Simulation summary

formula & symmetry & theory & result & lab value \\
\hline
LiFe6Ge6 & P6/mmm & r²SCAN & enthalpy of formation -0.09 eV per atom & - \\
Ba3Fe2O5Br2 & I2_13 & r²SCAN+U & mean atomic volume 21.4 Å^3/atom & volume = 20.86 Å³/atom (diffraction) \\